| Formula | Space group | System | Functional | Remark | Result | observed |
|---|---|---|---|---|---|---|
| anticotunnite Li2O | - | -1.2% biaxial strain in the (001) plane | r2SCAN meta-GGA | - | volume per atom 7.4 A^3/atom | unstrained Li2O (Fm-3m): volume = 8.19 Å³/atom (diffraction) |
| vertical WSSe/MoSe2 heterostructure of monolayers | - | - | r2SCAN+rVV10 with HSE06 band edges | - | ΔEc (WSSe relative to MoSe2) 0.492 eV | - |
| NaAg3TiSe4 (sodium silver titanium selenide) | #215 | - | DFT-LDA | - | softest optical mode frequency at q = 0 (negative if unstable) 36.19 cm⁻¹; mean high-frequency relative permittivity 6.642; long-wavelength index of refraction (isotropic average) 2.577; birefringence (ne − no) 0.000 | - |
| CaWON2 | #1 | electrons | HSE06 with spin–orbit coupling | - | maximum S²σ/τ at 300 K 9.3 ×10¹⁰ W/(m K² s); maximum S²σ/τ at 600 K 22 ×10¹⁰ W/(m K² s); maximum S²σ/τ at 900 K 32 ×10¹⁰ W/(m K² s) | - |
| Heusler Co2FeSi | - | -3.6% uniaxial strain along [001] | GGA-PBEsol | - | softest optical mode frequency at q = 0 (negative if unstable) 196.6 cm⁻¹ | - |
| intermetallic YMg4Ru | #65 | - | r2SCAN meta-GGA | - | PDOS(EF) of yttrium 4d orbitals per eV per atom of Y 0.50; PDOS(EF) of ruthenium 4d orbitals per eV per atom of Ru 0.66 | - |
| In2TeO6(30-32) surface | #150 | - | r2SCAN+rVV10 | - | surface ionisation energy 6.67 eV | - |
| CaSc2O4 | Fd-3m | interstitial Sc | r2SCAN with HSE06 band edges | further charges may be stable | E_ZPL (hole capture, initial charge +2) 4.57 eV; lattice relaxation energy for hole capture by the +2 charge state 0.96 eV; avg. phonon energy (h⁺ capture at q = +2) 65 meV; Huang–Rhys factor S (lower bound, hole capture, q = +2) 14.7; ΔEb (classical, nonradiative hole capture, q = +2) 3.39 eV; Eem (radiative h⁺ capture, initial charge +2) 3.61 eV | - |